DFT results

Mg₂OS in Pmmn, electrons
functional: r²SCAN with spin–orbit coupling
Seebeck coefficient at 900 K and a carrier concentration of 1e+18 cm⁻³: -592 uV/K
Seebeck coefficient at 900 K and a carrier concentration of 1e+19 cm⁻³: -395 uV/K
Seebeck coefficient at 900 K and a carrier concentration of 1e+20 cm⁻³: -210 uV/K
Seebeck coefficient at 900 K and a carrier concentration of 1e+21 cm⁻³: -84 uV/K

CsHgGaTe₃ in C2/c
functional: r2SCAN
modulus of elasticity in shear: 9 GPa
elastic modulus (E): 24 GPa

ZnNi3O4 in Cmmm
functional: r²SCAN+U
maximum atomic magnetic moment μ_max: 1.69 μB
saturation magnetisation μ_0M_s: 0.31 T
energy gain of the FM state over the most stable alternative spin configuration: -70 meV per magnetic atom

ScZnGa₅ in P4/mmm
functional: r2SCAN
Sc 3d projected DOS at the Fermi level (states/eV per Sc atom): 0.38
Zn 3d projected DOS at the Fermi level (states/eV per Zn atom): 0.016
Ga 4s projected DOS at the Fermi level (states/eV per Ga atom): 0.082
Ga 4p projected DOS at the Fermi level (states/eV per Ga atom): 0.18

A15 Nb₃Si(2 1 1) surface
functional: r2SCAN
electron work function: 3.78 eV

Sr₂La₂MgMnO₈ in Pmm2
functional: r²SCAN+U
density-of-states mass of conduction electrons: 12 m₀
effective density of states in the conduction band at 300 K: 1.1e+21 cm⁻³
energy offset of the next same-spin conduction band: 0.28 eV
effective mass of a hole (m*h): 4.1 m₀
valence band DOS mass: 6.0 m₀
effective density of states in the valence band at 300 K: 3.7e+20 cm⁻³

calcite-type ScBO₃, temperature: 300, grain: 20
functional: Boltzmann equation in PET-MAD, on a structure that the potential relaxed and DFT didn't
κl,avg (grain size 20 nm, 300 K, MLIP-BTE): 7.19 W/(m K)

Ba4SrMn2O9 in P321
functional: r²SCAN+U
me*: 22.00 m₀

fluorite-type NiSi₂(110) grown on monoclinic Y₂SiO₅(201̄)
functional: r²SCAN+rVV10
remark: this method failed a lab check: work of separation
work of separation: 0.93 J m⁻²

NdNi4Si in Cmmm
functional: r2SCAN
E_form: -0.53 eV per atom

SrInGa in C2/m
functional: r2SCAN
lightness (L*): 83
CIELAB red-green coordinate a*: -4
b* (CIELAB color): -1
C*ab: 4

KLi₂UCl₆ in C2/c
functional: r²SCAN+U
saturation magnetisation μ_0M_s: 0.11 T

Cu in R-3m
functional: r2SCAN
average volume per atom: 11.4 Å³/atom
expt.: Cu (Fm-3m): volume 11.58 Å³/atom (diffraction)

guanajuatite (Bi₂Se₃)
functional: r²SCAN+rVV10
calculated band gap Eg: 1.27 eV
expt.: Bi2Se3 (phase not stated): band gap 0.3 eV (bulk, approximate)

stannite Cu₂ZnGeSe₄, point defect Ge_Zn, in the growth limit that most favours this defect
functional: r²SCAN with HSE06 band edges
remark: further charges may be stable
E_f(q = +2, EF = E_VBM): 0.26 eV
E_f(q = +1, EF = E_VBM): 0.46 eV
E_f(q = 0, EF = E_VBM): 0.89 eV

Y₂Zr₂N₃ in Cm
functional: r2SCAN
net magnetization: 0.00 Bohr magnetons per atom